First-principles data

With PET-OMAD-S (machine-learned potential), we obtain for xenotime-type LuAsO4 a lowest optical-branch frequency at the BZ center (negative for an imaginary mode) of 96.06 cm^-1, an average linear thermal expansion coefficient at 300 K of -1.243 10⁻⁶/K, an overall Grueneisen parameter (T = 300 K) of -0.176, a Cp at 300 K of 114.90 J/(mol K) and a third-law entropy at 298.15 K of 133.02 J/(mol K).
Calculations on In2BPSb2 (I-4m2) with PET-OMAD-S (machine-learned potential) yield a lowest optical-branch frequency at the BZ center (negative for an imaginary mode) of 50.80 cm^-1 and a Cp at 300 K of 135.54 J/(mol K).
With PBEsol, we obtain for rhombohedral ordered HgSe0.5Te0.5 (R3m, No. 160) a lowest optical-branch frequency at the BZ center (negative for an imaginary mode) of 20.44 cm^-1, an average linear thermal expansion coefficient at 300 K of 4.968 10⁻⁶/K, an overall Grueneisen parameter (T = 300 K) of 0.534, a Cp at 300 K of 48.92 J/(mol K) and a third-law entropy at 298.15 K of 103.16 J/(mol K).
Calculations on PbSnSSe (R3m) with PET-OMAD-S (machine-learned potential) yield a lowest optical-branch frequency at the BZ center (negative for an imaginary mode) of 39.95 cm^-1, an average linear thermal expansion coefficient at 300 K of 23.44 10⁻⁶/K, an overall Grueneisen parameter (T = 300 K) of 2.366, a Cp at 300 K of 102.48 J/(mol K) and a third-law entropy at 298.15 K of 188.80 J/(mol K).
Calculations on rhombohedral NaLaO2 (R-3m, No. 166) with PBEsol yield a lowest optical-branch frequency at the BZ center (negative for an imaginary mode) of 102.5 cm^-1, an average linear thermal expansion coefficient at 300 K of 19.24 10⁻⁶/K, an in-plane (⊥ c) coefficient of linear thermal expansion at 300 K of 10.79 10⁻⁶/K, a c-axis coefficient of thermal expansion (CTE) at 300 K of 36.14 10⁻⁶/K, an overall Grueneisen parameter (T = 300 K) of 1.534 and a Cp at 300 K of 91.28 J/(mol K).
Calculations on fergusonite LaNbO4 (C2/c) (at 8 GPa) with PET-OMAD-S (machine-learned potential) yield a lowest optical-branch frequency at the BZ center (negative for an imaginary mode) of 97.18 cm^-1, an average linear thermal expansion coefficient at 300 K of 6.784 10⁻⁶/K, an overall Grueneisen parameter (T = 300 K) of 1.245, a Cp at 300 K of 118.62 J/(mol K) and a third-law entropy at 298.15 K of 129.66 J/(mol K). Experiment gives LaNbO4 (monoclinic fergusonite-type, C2/c) at ambient pressure a linear thermal expansion coefficient of 17.3 10⁻⁶/K (average below the monoclinic-tetragonal transition).
Calculations on cubic Mg2Sn (external pressure of 1.5 GPa) with PET-OMAD-S (machine-learned potential) yield a lowest optical-branch frequency at the BZ center (negative for an imaginary mode) of 195.4 cm^-1, an average linear thermal expansion coefficient at 300 K of 17.85 10⁻⁶/K, an overall Grueneisen parameter (T = 300 K) of 1.558, a Cp at 300 K of 72.30 J/(mol K) and a third-law entropy at 298.15 K of 103.44 J/(mol K). Experiment gives Mg2Sn (Fm-3m) at ambient pressure a linear thermal expansion coefficient of 15 10⁻⁶/K (293 K), a Grüneisen parameter of 1.27 (high-temperature value, thermal expansion), a heat capacity of 72.5 J/(mol K) (300 K) and a standard entropy of 24.25 cal/(mol K) (298 K).
With PET-OMAD-S (machine-learned potential), we obtain for rhombohedral ordered Sc0.5In0.5N (R-3m, No. 166) a lowest optical-branch frequency at the BZ center (negative for an imaginary mode) of 145.9 cm^-1, an average linear thermal expansion coefficient at 300 K of 11.62 10⁻⁶/K, an in-plane (⊥ c) coefficient of linear thermal expansion at 300 K of 8.612 10⁻⁶/K, a c-axis coefficient of thermal expansion (CTE) at 300 K of 17.65 10⁻⁶/K, an overall Grueneisen parameter (T = 300 K) of 2.198 and a Cp at 300 K of 41.32 J/(mol K).
With PBEsol, we obtain for half-Heusler TiNiSb a lowest optical-branch frequency at the BZ center (negative for an imaginary mode) of 214.3 cm^-1, an average linear thermal expansion coefficient at 300 K of 9.672 10⁻⁶/K, an overall Grueneisen parameter (T = 300 K) of 1.710, a Cp at 300 K of 73.47 J/(mol K) and a third-law entropy at 298.15 K of 97.38 J/(mol K).
Calculations on Ta2Be (I4/mcm) with PBEsol yield a lowest optical-branch frequency at the BZ center (negative for an imaginary mode) of 95.98 cm^-1, an average linear thermal expansion coefficient at 300 K of 6.461 10⁻⁶/K, an overall Grueneisen parameter (T = 300 K) of 1.538, a Cp at 300 K of 65.25 J/(mol K) and a third-law entropy at 298.15 K of 86.07 J/(mol K).
With PET-OMAD-S (machine-learned potential), we obtain for hexagonal HfB2 (external pressure of 10 GPa) a lowest optical-branch frequency at the BZ center (negative for an imaginary mode) of 444.9 cm^-1, an average linear thermal expansion coefficient at 300 K of 5.983 10⁻⁶/K, an in-plane (⊥ c) coefficient of linear thermal expansion at 300 K of 4.552 10⁻⁶/K, a c-axis coefficient of thermal expansion (CTE) at 300 K of 8.844 10⁻⁶/K, an overall Grueneisen parameter (T = 300 K) of 1.640 and a Cp at 300 K of 48.87 J/(mol K). In experiments on HfB2 (P6/mmm) at ambient pressure, the linear thermal expansion coefficient is 5.7 10⁻⁶/K, the linear thermal expansion coefficient is 6.39 10⁻⁶/K (polycrystal, in the basal plane, 298 to 1023 K, high-temperature X-ray diffraction), the linear thermal expansion coefficient is 6.81 10⁻⁶/K (along c, 300 to 1000 K, X-ray diffraction) and the heat capacity is 11.89 cal/(mol K) (293 K).
With PET-OMAD-S (machine-learned potential), we obtain for hexagonal Li3As (P6_3/mmc, No. 194) a lowest optical-branch frequency at the BZ center (negative for an imaginary mode) of 78.26 cm^-1, an average linear thermal expansion coefficient at 300 K of 24.43 10⁻⁶/K, an in-plane (⊥ c) coefficient of linear thermal expansion at 300 K of 23.44 10⁻⁶/K, a c-axis coefficient of thermal expansion (CTE) at 300 K of 26.42 10⁻⁶/K, an overall Grueneisen parameter (T = 300 K) of 1.125 and a Cp at 300 K of 87.40 J/(mol K).
With PBEsol, we obtain for NiSbS (P213) a lowest optical-branch frequency at the BZ center (negative for an imaginary mode) of 90.96 cm^-1, an average linear thermal expansion coefficient at 300 K of 10.20 10⁻⁶/K, an overall Grueneisen parameter (T = 300 K) of 1.514, a Cp at 300 K of 71.13 J/(mol K) and a third-law entropy at 298.15 K of 91.50 J/(mol K). Experimentally, it has a linear thermal expansion coefficient of 11.1 10⁻⁶/K (ullmannite, 298 K).
With PET-OMAD-S (machine-learned potential), we obtain for MoPt2-type VPt2 a lowest optical-branch frequency at the BZ center (negative for an imaginary mode) of 108.2 cm^-1, an average linear thermal expansion coefficient at 300 K of 8.222 10⁻⁶/K, an overall Grueneisen parameter (T = 300 K) of 2.324, a Cp at 300 K of 72.12 J/(mol K) and a third-law entropy at 298.15 K of 101.64 J/(mol K).
With PET-OMAD-S (machine-learned potential), we obtain for trigonal ordered Mg0.5Cd0.5Se (P3m1, No. 156) a lowest optical-branch frequency at the BZ center (negative for an imaginary mode) of 36.06 cm^-1, an average linear thermal expansion coefficient at 300 K of 3.432 10⁻⁶/K, an in-plane (⊥ c) coefficient of linear thermal expansion at 300 K of 5.151 10⁻⁶/K, a c-axis coefficient of thermal expansion (CTE) at 300 K of -0.006 10⁻⁶/K, an overall Grueneisen parameter (T = 300 K) of 0.340 and a Cp at 300 K of 47.26 J/(mol K).
With PET-OMAD-S (machine-learned potential), we obtain for rhombohedral GaScIn2N4 (R-3m, No. 166) a lowest optical-branch frequency at the BZ center (negative for an imaginary mode) of 88.83 cm^-1, an average linear thermal expansion coefficient at 300 K of 12.12 10⁻⁶/K, an in-plane (⊥ c) coefficient of linear thermal expansion at 300 K of 10.13 10⁻⁶/K, a c-axis coefficient of thermal expansion (CTE) at 300 K of 16.09 10⁻⁶/K, an overall Grueneisen parameter (T = 300 K) of 2.266 and a Cp at 300 K of 168.96 J/(mol K).
Calculations on hexagonal RbAuTe (P6_3/mmc, No. 194) with PBEsol yield a lowest optical-branch frequency at the BZ center (negative for an imaginary mode) of 28.91 cm^-1, an average linear thermal expansion coefficient at 300 K of 24.50 10⁻⁶/K, an in-plane (⊥ c) coefficient of linear thermal expansion at 300 K of 9.635 10⁻⁶/K, a c-axis coefficient of thermal expansion (CTE) at 300 K of 54.23 10⁻⁶/K, a Cp at 300 K of 76.20 J/(mol K) and a third-law entropy at 298.15 K of 158.28 J/(mol K).
Calculations on tetragonal ordered Sn0.5Ge0.5Se2 (I-4, No. 82) with PBEsol yield a lowest optical-branch frequency at the BZ center (negative for an imaginary mode) of 40.09 cm^-1, an average linear thermal expansion coefficient at 300 K of 13.77 10⁻⁶/K, an overall Grueneisen parameter (T = 300 K) of 0.373, a Cp at 300 K of 71.43 J/(mol K) and a third-law entropy at 298.15 K of 125.43 J/(mol K).
With PBEsol, we obtain for L21 ScPd2Al a lowest optical-branch frequency at the BZ center (negative for an imaginary mode) of 101.0 cm^-1, an average linear thermal expansion coefficient at 300 K of 13.18 10⁻⁶/K, an overall Grueneisen parameter (T = 300 K) of 2.286, a Cp at 300 K of 97.72 J/(mol K) and a third-law entropy at 298.15 K of 140.12 J/(mol K).
Calculations on CuMgPdSn (F-43m) with PET-OMAD-S (machine-learned potential) yield a lowest optical-branch frequency at the BZ center (negative for an imaginary mode) of 88.99 cm^-1, an average linear thermal expansion coefficient at 300 K of 23.34 10⁻⁶/K, an overall Grueneisen parameter (T = 300 K) of 2.986, a Cp at 300 K of 101.28 J/(mol K) and a third-law entropy at 298.15 K of 160.08 J/(mol K).
Calculations on antifluorite Be2C with PBEsol yield a lowest optical-branch frequency at the BZ center (negative for an imaginary mode) of 658.4 cm^-1, an average linear thermal expansion coefficient at 300 K of 6.377 10⁻⁶/K, an overall Grueneisen parameter (T = 300 K) of 1.269, a Cp at 300 K of 37.95 J/(mol K) and a third-law entropy at 298.15 K of 18.624 J/(mol K). As measured, it has a linear thermal expansion coefficient of 10.1 10⁻⁶/K (ceramic, 298 to 872 K, 2-12 wt% impurities or additions, over 90% dense), a heat capacity of 42 J/(mol K) (293 K) and a standard entropy of 16.3 J/(mol K) (298 K).
With PBEsol, we obtain for Heusler HfCu2Al (Fm-3m, No. 225) a lowest optical-branch frequency at the BZ center (negative for an imaginary mode) of 138.7 cm^-1, an average linear thermal expansion coefficient at 300 K of 10.88 10⁻⁶/K, an overall Grueneisen parameter (T = 300 K) of 1.759, a Cp at 300 K of 96.24 J/(mol K) and a third-law entropy at 298.15 K of 137.52 J/(mol K).
With PBEsol, we obtain for NbRu2Al (Fm-3m) (at 3 GPa) a lowest optical-branch frequency at the BZ center (negative for an imaginary mode) of 209.4 cm^-1, an average linear thermal expansion coefficient at 300 K of 5.718 10⁻⁶/K, an overall Grueneisen parameter (T = 300 K) of 1.716, a Cp at 300 K of 90.88 J/(mol K) and a third-law entropy at 298.15 K of 101.32 J/(mol K).
With PET-OMAD-S (machine-learned potential), we obtain for tetragonal B3N2P (I-4m2, No. 119) a lowest optical-branch frequency at the BZ center (negative for an imaginary mode) of 358.1 cm^-1, an average linear thermal expansion coefficient at 300 K of 3.045 10⁻⁶/K, an in-plane (⊥ c) coefficient of linear thermal expansion at 300 K of 6.131 10⁻⁶/K, a c-axis coefficient of thermal expansion (CTE) at 300 K of -3.126 10⁻⁶/K, an overall Grueneisen parameter (T = 300 K) of 0.950 and a Cp at 300 K of 68.88 J/(mol K).
Calculations on chalcopyrite AgGaS2 (I-42d) with PBEsol yield a lowest optical-branch frequency at the BZ center (negative for an imaginary mode) of 34.81 cm^-1, an average linear thermal expansion coefficient at 300 K of 5.510 10⁻⁶/K, an overall Grueneisen parameter (T = 300 K) of 0.665, a Cp at 300 K of 91.16 J/(mol K) and a third-law entropy at 298.15 K of 136.08 J/(mol K). Measurements on AgGaS2 (I-42d) find a linear thermal expansion coefficient of 3.33 10⁻⁶/K (chalcopyrite, 301 K, average over axes, X-ray powder diffraction), a heat capacity of 97.6 J/(mol K) (292 K) and a standard entropy of 145.1 J/(mol K) (298 K, EMF).
Calculations on rhombohedral NaInS2 (R-3m, No. 166) with PET-OMAD-S (machine-learned potential) yield a lowest optical-branch frequency at the BZ center (negative for an imaginary mode) of 121.2 cm^-1, an average linear thermal expansion coefficient at 300 K of 21.21 10⁻⁶/K, an in-plane (⊥ c) coefficient of linear thermal expansion at 300 K of 18.96 10⁻⁶/K, a c-axis coefficient of thermal expansion (CTE) at 300 K of 25.73 10⁻⁶/K, an overall Grueneisen parameter (T = 300 K) of 1.588 and a Cp at 300 K of 96.32 J/(mol K).
Calculations on antifluorite Li2S with PBEsol yield a lowest optical-branch frequency at the BZ center (negative for an imaginary mode) of 337.9 cm^-1, an average linear thermal expansion coefficient at 300 K of 21.91 10⁻⁶/K, an overall Grueneisen parameter (T = 300 K) of 1.222, a Cp at 300 K of 63.81 J/(mol K) and a third-law entropy at 298.15 K of 58.95 J/(mol K). As measured, it has a standard entropy of 60.7 J/(mol K) (cubic, 298 K).
Calculations on hcp Mg (P6_3/mmc, No. 194) (external pressure of 2 GPa) with PBEsol yield a lowest optical-branch frequency at the BZ center (negative for an imaginary mode) of 134.2 cm^-1, an average linear thermal expansion coefficient at 300 K of 18.49 10⁻⁶/K, an in-plane (⊥ c) coefficient of linear thermal expansion at 300 K of 16.94 10⁻⁶/K, an overall Grueneisen parameter (T = 300 K) of 1.394, a Cp at 300 K of 24.07 J/(mol K) and a third-law entropy at 298.15 K of 29.86 J/(mol K). Measurements on Mg (P63/mmc) at ambient pressure find a linear thermal expansion coefficient of 25 10⁻⁶/K (single crystal, in the basal plane), a Grüneisen parameter of 1.48, a heat capacity of 25.4 J/(mol K) (291 K) and a standard entropy of 32.7 J/(mol K) (298.15 K, evaluated compilation). Measurements on Mg (hcp, P63/mmc) at ambient pressure find a linear thermal expansion coefficient of 25.2 10⁻⁶/K (polycrystal, 293 K).
Calculations on tetragonal ordered AlP0.5As0.5 (P-4m2, No. 115) with PET-OMAD-S (machine-learned potential) yield a lowest optical-branch frequency at the BZ center (negative for an imaginary mode) of 78.89 cm^-1, an average linear thermal expansion coefficient at 300 K of 3.615 10⁻⁶/K, an overall Grueneisen parameter (T = 300 K) of 0.493, a Cp at 300 K of 43.00 J/(mol K) and a third-law entropy at 298.15 K of 49.76 J/(mol K).
Calculations on L12 Pt3Sn (Pm-3m) (at 6 GPa) with PBEsol yield a lowest optical-branch frequency at the BZ center (negative for an imaginary mode) of 98.75 cm^-1, an average linear thermal expansion coefficient at 300 K of 9.590 10⁻⁶/K, an overall Grueneisen parameter (T = 300 K) of 2.929, a Cp at 300 K of 100.12 J/(mol K) and a third-law entropy at 298.15 K of 166.84 J/(mol K).
Calculations on D022 TaAl3 with PBEsol yield a lowest optical-branch frequency at the BZ center (negative for an imaginary mode) of 162.8 cm^-1, an average linear thermal expansion coefficient at 300 K of 8.766 10⁻⁶/K, an in-plane (⊥ c) coefficient of linear thermal expansion at 300 K of 8.394 10⁻⁶/K, a c-axis coefficient of thermal expansion (CTE) at 300 K of 9.510 10⁻⁶/K, an overall Grueneisen parameter (T = 300 K) of 1.560 and a Cp at 300 K of 89.28 J/(mol K). Experiment gives TaAl3 (I4/mmm) a linear thermal expansion coefficient of 11.7 10⁻⁶/K.
Calculations on breithauptite (NiSb) (P6_3/mmc, No. 194) with PET-OMAD-S (machine-learned potential) yield a lowest optical-branch frequency at the BZ center (negative for an imaginary mode) of 141.3 cm^-1, an average linear thermal expansion coefficient at 300 K of 16.09 10⁻⁶/K, an in-plane (⊥ c) coefficient of linear thermal expansion at 300 K of 14.54 10⁻⁶/K, a c-axis coefficient of thermal expansion (CTE) at 300 K of 19.20 10⁻⁶/K, an overall Grueneisen parameter (T = 300 K) of 2.346 and a Cp at 300 K of 49.14 J/(mol K). As measured, NiSb (P63/mmc) has a heat capacity of 49.7 J/(mol K) (B8, 298 K).